We ran r2SCAN on Ga1 In9 Mg2 (P4/mmm) and found that its bulk elastic modulus is 45 GPa.

When Ag2 Mg1 Y1 (Fm-3m) is calculated with r2SCAN, the bulk elastic modulus is 72 GPa.

We ran PET-OMat-S+D3(BJ) (machine-learned potential) on Sr4Te3 (R-3m) and found that its bulk elastic modulus is 24 GPa.

When Al3 Ba3 Si2 (Cmcm) is calculated with r2SCAN, the bulk elastic modulus is 40 GPa.

We ran r2SCAN on Ge1 Sr2 (Fm-3m) and found that its bulk elastic modulus is 30 GPa.

We ran r²SCAN+U on Ni11 O13 Zn2 (Immm) and found that its bulk elastic modulus is 209 GPa.

When Fe11 Nb5 W1 Zr2 (P-6m2) is calculated with r2SCAN, the bulk elastic modulus is 156 GPa.

When fcc NiH is calculated with r2SCAN, the bulk elastic modulus is 218 GPa. In experiments on NiH (Fm-3m), the bulk modulus is 191 GPa (gamma2, fcc metal lattice with octahedral H (rocksalt), powder, 300 K, x-ray diffraction equation of state).

When Ge1 Mg1 N4 Sr3 (Pnna) is calculated with r2SCAN, the bulk elastic modulus is 80 GPa.

We ran r2SCAN on Na4 O6 (R3c) and found that its bulk elastic modulus is 48 GPa.

When Cu2 Hf1 S2 Se1 (C2/m) is calculated with r2SCAN, the bulk elastic modulus is 60 GPa.

When Mg1 Mn1 O7 P2 (P2_1/c) is calculated with r²SCAN+U, the bulk elastic modulus is 118 GPa.

When As1 C2 Ti4 (Cmcm) is calculated with r2SCAN, the bulk elastic modulus is 189 GPa.

We ran r2SCAN on SrCaAu4Sn2 (R-3m) and found that its bulk elastic modulus is 49 GPa.

When Ca2 Mg1 S3 (P-3m1) is calculated with vdW-DF3-opt2, the bulk elastic modulus is 66 GPa.

We ran r2SCAN on Ga8 Mn1 Y2 (P4/mmm) and found that its bulk elastic modulus is 74 GPa.

We ran r2SCAN on ScMn6Sn4Ge2 (P6/mmm) and found that its bulk elastic modulus is 72 GPa.

When I-Cu2WSe4 is calculated with r²SCAN+rVV10, the bulk elastic modulus is 29 GPa.

When Ge1 Ni5 (Cmme) is calculated with r2SCAN, the bulk elastic modulus is 211 GPa.

We ran r2SCAN on O1 Sc2 Sn1 (P3_121) and found that its bulk elastic modulus is 85 GPa.

We ran r²SCAN+rVV10 on Bi1 Ga1 Hg1 Se1 (P6_3mc) and found that its bulk elastic modulus is 46 GPa.

We ran r2SCAN on B5 Be1 Ti3 (Pmma) and found that its bulk elastic modulus is 234 GPa.

When In3 La1 Y2 (P4/mmm) is calculated with r2SCAN, the bulk elastic modulus is 58 GPa.

We ran PET-OMat-S (machine-learned potential) on Al1 Ga1 In1 Sb3 (Amm2) and found that its bulk elastic modulus is 40 GPa.

We ran r²SCAN+U on Li4SrLa15Co4O32 (C2) and found that its bulk elastic modulus is 145 GPa.

We ran r2SCAN on O8 Sn3 Zr1 (P2/c) and found that its bulk elastic modulus is 192 GPa.

When Al1 B6 N4 P3 (R3m) is calculated with PBEsol, the bulk elastic modulus is 208 GPa.

We ran PBEsol on Cs1 K1 S1 (P4/nmm) and found that its bulk elastic modulus is 18 GPa.

When Au1 Sn1 Y2 (P2_1/m) is calculated with r2SCAN, the bulk elastic modulus is 78 GPa.

When C2 Hf1 Mo3 N2 (C2/m) is calculated with PET-OMat-S (machine-learned potential), the bulk elastic modulus is 281 GPa.

When S1 Sb1 Sc1 (P4/nmm) is calculated with PBEsol, the bulk elastic modulus is 67 GPa.

When Ag2 La1 Sn2 Sr1 (P-3m1) is calculated with SevenNet-l3i5 (machine-learned potential), the bulk elastic modulus is 46 GPa.